Calculated properties

Q: What does r2SCAN give for the (0 1 1) monoclinic Na3SbO4 surface (space group No. 13) (O termination above 2 Na)?
A: The mean in-plane tensile surface stress is 0.3 N/m.

Q: What does r2SCAN give for tetragonal FrTcO4 (space group No. 141)?
A: The energy separation between the two highest valence bands is 0.00 eV.

Task: estimate the HSE03 result for tetragonal LaCoPtSi2 (space group No. 129).
Answer: net magnetization 0.16 Bohr magnetons per atom

Q: What does r2SCAN give for the (001) surface of Cs4B9S9 (space group P-1) (ending in Cs over S)?
A: The mean in-plane tensile surface stress is -0.1 N/m.

Task: estimate the r2SCAN+rVV10 result for triclinic C8H8O4Zn (space group No. 2).
Answer: in-plane electron mass 1.3 mₑ, electron DOS mass mde 1.7 mₑ, effective density of states at the conduction band edge at 300 K 5.5e+19 cm^-3, energy distance from the lowest conduction band to the next 0.39 eV, effective mass of a hole (m*h) 8.1 mₑ and in-plane effective mass of holes 5.5 mₑ

Q: What does r2SCAN give for orthorhombic CaHf2TeO8 (space group No. 65)?
A: The number of electrons in occupied 2p states per O atom is 5.0 and the centre of gravity of the occupied O 2p states with respect to the top of the valence band is -2.36 eV.

Q: What does r2SCAN+rVV10 give for monolayer MoTe2 contacted by Td-WTe2?
A: The unrelaxed separation energy per unit area is 0.298 J m-2, the sheet-to-surface distance is 3.489 Å, the WF of the contact is 4.700 eV and the ΔE_vac on adding the sheet is 0.019 eV.

In experiments on MnTiO3 (R-3), the ordered moment is 4.55 μB (powder, for Mn, 4.2 K, neutron diffraction).
Task: estimate the RPBE result for pyrophanite (MnTiO3) (space group No. 148).
Answer: Mn spin moment 4.00 μ_B

Task: estimate the r2SCAN+rVV10 result for amorphous S0.52Ge0.28Se0.2 (remark: a learned potential made the glass).
Answer: volumetric mass density 3.051 g/cm3, Young's modulus (Y) 14.322 GPa, mean coordination 2.560, mean nearest-neighbour bond distance 2.259 Å and formation energy per atom (E_form) -0.218 eV/atom

Task: estimate the r2SCAN shifted to the HSE06 gap + spin-orbit coupling result for orthorhombic SrCa2Po3 (space group No. 71).
Answer: theoretical optical absorption onset relative to Eg 0.45 eV, absorption threshold for vertical transitions at α = 10 μm⁻¹ 2.33 eV, direct absorption coefficient at 589 nm 3.1 per μm and limiting efficiency of a 0.5-micrometre-thick solar cell based on the direct absorption spectrum 19.2 %

Q: What does r2SCAN+rVV10 give for monoclinic C11H8AuCl2N (space group No. 9)?
A: The number of electrons in occupied 2p states per N atom is 3.5, the centre of gravity of the occupied N 2p states with respect to the top of the valence band is -5.64 eV, the number of electrons in occupied 1s states per H atom is 0.7, the centre of gravity of the occupied H 1s states with respect to the top of the valence band is -5.72 eV, the number of electrons in occupied 5d states per Au atom is 9.0 and the centre of gravity of the occupied Au 5d states with respect to the top of the valence band is -3.87 eV.

Q: What does HSE06 give for monoclinic LiUBr6 (space group No. 15)?
A: The theoretical VBM–CBM gap is 2.94 eV.

Task: estimate the r2SCAN+rVV10 result for monoclinic Cs2Ce2USe6 (space group No. 12).
Answer: absolute local spin moment on Ce including SOC 1.00 μ_B and absolute local spin moment on U including SOC 1.86 μ_B

Task: estimate the r2SCAN+rVV10 result for amorphous zirconium silicon oxynitride (Si/(Zr+Si) = 0.2, N/(N+O) = 0.13) (remark: a learned potential made the glass).
Answer: volumetric mass density 4.960 g/cm3, Young's modulus (Y) 124 GPa, cation coordination number (mean) 5.82, mean nearest-neighbour bond distance 2.075 Å and formation energy per atom (E_form) -3.21 eV/atom

Task: estimate the r2SCAN result for tetragonal SrMg2AuGa (space group No. 107).
Answer: unscreened free-electron (Drude) plasma energy 5.70 eV, minimum unscreened plasma energy over polarizations 5.51 eV, energy of the lowest-lying plasmon 10.99 eV, −ε1/ε2 at 633 nm 0.79, total solar absorptance of an opaque surface 30 % and T_lum (film thickness 10 nm) 32 %

Q: What does r2SCAN give for orthorhombic PdSbS (space group No. 29)?
A: The DOS at the Fermi level is 0.52 per eV per atom.